Simulation summary

Q: What does r2SCAN meta-GGA give for tetragonal AgInGeS4 [I-4]?
A: The B_0 is 35 GPa.

Q: What does HSE06 hybrid DFT give for tetragonal CoPdSn4 [P4/mmm]?
A: The lowest ω_opt(Γ) (< 0 if imaginary) is 78.21 cm-1.

Q: What does r2SCAN+SOC give for tetragonal Ta4NiAl [P4/mcc]?
A: The D(E) averaged from about 0.4 eV below to about 0.4 eV above E_F is 0.692 states/eV per atom.

Q: What does r2SCAN meta-GGA give for Zr2ZnGa2 [Fdd2]?
A: The n(Ga 4p) per atom summed over filled states is 2.6 and the DOS-weighted average of E − E_F over occupied Ga 4p states is -2.75 eV.

Task: estimate the MACE-MPA-0 (machine-learned potential) result for monoclinic IrRu4Ni3 [P2/m].
Answer: B_0 270 GPa

Q: What does r2SCAN meta-GGA give for rhombohedral La2PdAl [R3m]?
A: The interband ε_2 at 3 eV is 11 and the interband ε_2 at 5 eV is 7.2.

Q: What does r2SCAN meta-GGA give for orthorhombic SrLa2Ag2 [Cmcm]?
A: The interband ε_2 at 3 eV is 7.8 and the interband ε_2 at 5 eV is 4.8.

Q: What does PET-OMat-S (machine-learned potential) give for MgHfSe3 [R-3]?
A: The lowest ω_opt(Γ) (< 0 if imaginary) is 57.94 cm-1.

Task: estimate the r2SCAN meta-GGA result for LaSnSbO6 [P312].
Answer: u_rms of O along c at 298 K 0.089 Å and r.m.s. amplitude of thermal vibration of O transverse to the c-axis at T = 298 K 0.084 Å

Task: estimate the r2SCAN meta-GGA result for tetragonal Zr2AgIn [I4/mmm].
Answer: bulk resistivity times mean free path along the axis where the product is largest 25.3 ×10⁻¹⁶ Ω m²

Q: What does HSE06 hybrid DFT give for rhombohedral ordered Mg0.5Hg0.5O [R-3m]?
A: The calculated minimum direct band gap is 3.76 eV, the volumetric mass density is 7.95 g/cm3 and the formation energy ΔE_cp relative to the most competing phases is 16 meV per atom.

Q: What does revPBE+D3 give for orthorhombic tritantalum pentanitride (Ta3N5) [Cmcm] (remark: without LO-TO splitting)?
A: The highest optical phonon frequency at Γ is 893 cm-1.
Experimentally, Ta3N5 (orthorhombic Ta3N5, Cmcm) has a highest zone-centre phonon of 910 cm⁻¹ (film, 300 K, Raman spectroscopy).

Task: estimate the r2SCAN meta-GGA result for Rh2Ir3 [I4/mmm].
Answer: formation energy per atom 0.0 eV atom⁻¹

Task: estimate the r2SCAN+rVV10 result for orthorhombic BaCuInSe3 [Cmcm].
Answer: B_0 52 GPa

Q: What does r2SCAN meta-GGA give for monoclinic Ta4NbMo [C2/m]?
A: The shear modulus μ is 56.9 GPa, the E is 156 GPa, the transverse contraction ratio is 0.37, the volumetric mass density is 14.4 g/cm3, the bulk modulus (K) is 207 GPa and the universal anisotropy is 0.28.

Q: What does r2SCAN meta-GGA give for orthorhombic InCrZrS3 [Cmcm]?
A: The formation energy per atom is -1.1 eV atom⁻¹.

Q: What does G0W0+BSE give for cubic AgBC4As4 [P-43m]?
A: The exciton binding energy (lowest direct state) is 1.498 eV, the lowest dipole-allowed exciton energy is 3.905 eV, the onset energy of strong light absorption (abs. coeff. 10/μm) is 3.809 eV, the 589 nm reflectivity is 10.39 % and the n at 589 nm is 1.951.

Task: estimate the DFT (PBEsol) result for orthorhombic Co3Zn2B2 [Cmmm] (no spin).
Answer: E − E(FM start) 2.82 meV per Co atom

Task: estimate the r2SCAN meta-GGA result for orthorhombic Zr2MoGe6 [C222].
Answer: C44 88.5 GPa, C55 97.7 GPa and C66 103 GPa

Task: estimate the r2SCAN meta-GGA result for rhombohedral Hf2Cu2Be15 [R-3m].
Answer: DOS at the Fermi level (SOC included) 0.21 per eV per atom and binding energy per atom relative to free atoms (SOC included) 4.28 eV atom⁻¹

Q: What does r2SCAN shifted to the HSE06 gap give for monoclinic Cu2F5 [C2/c]?
A: The RI at 589 nm (vibration direction 5° from a) is 0.05, the n (E ∥ b, λ = 589 nm) is 1.88 and the refractive index at 589 nm approximately along c* is 2.14.

Task: estimate the r2SCAN meta-GGA result for tetragonal Ta3Mn3N [I41md].
Answer: DOS at the Fermi level 0.41 per eV per atom

Task: estimate the r2SCAN+rVV10 and r2SCAN result for orthorhombic Ba3SnS4 [Pmm2] (remark: signs depend on the cell's orientation).
Answer: piezoelectric stress constant (e15) 0.21 C/m2, piezoelectric stress constant (e24) -1.61 C/m2, piezoelectric stress constant (e31) 0.08 C/m2, piezoelectric stress constant (e32) -1.03 C/m2 and piezoelectric stress constant (e33) -0.04 C/m2

Task: estimate the r2SCAN meta-GGA result for monoclinic Ti3Co4As4 [Pm].
Answer: bulk resistivity times mean free path along the axis where the product is largest 146 ×10⁻¹⁶ Ω m²

Q: What does HSE06 hybrid DFT give for monoclinic MgCu2SiSSe3 [Cm] (Cm order with 50% unlike pairs)?
A: The V/N is 21 Å^3/atom.

Task: estimate the r2SCAN meta-GGA result for Sr2Pd4GaGe3 [P-4m2].
Answer: V/N 20 Å^3/atom

Task: estimate the DFT (PBEsol) result for rhombohedral LaPt2Al [R-3m].
Answer: lowest ω_opt(Γ) (< 0 if imaginary) 92.52 cm-1, phonon-induced electrical resistivity parallel to the basal plane at 300 K 12.56 μΩ cm, ρ_c (phonon-limited, 300 K) 23.87 μΩ cm, dimensionless electron–phonon coupling λ_el-ph 0.341 and electron mean free path at 300 K 9.643 nm

Task: estimate the r2SCAN meta-GGA result for the (001) surface of LaRu2Si2N [I4/mmm].
Answer: H adsorption energy (r2SCAN) -0.394 eV

Q: What does HSE06 hybrid DFT give for the V(Zr)^{×} defect in a sheet of Hf2ZrS4Se2 (36-atom cell) (remark: doubtful)?
A: The electron affinity χ is 6.7 eV.

Task: estimate the r2SCAN+rVV10 result for tetragonal La8SnSb5 [I-4].
Answer: C16 0.4 GPa

Q: What does r2SCAN+rVV10 with HSE06 band edges give for the V(Te) defect in monoclinic Ba6Te3SeS2 [C2/m] (site 2a at 0 0 0) (remark: further charges may be stable)?
A: The number of unpaired electrons in the +2 charge state is 0.00 and the number of unpaired electrons in the +1 charge state is 1.

Q: What does r2SCAN meta-GGA give for La3EuO4Cl4 [Pmm2]?
A: The effective electron mass in the a direction is 3.0 mₑ.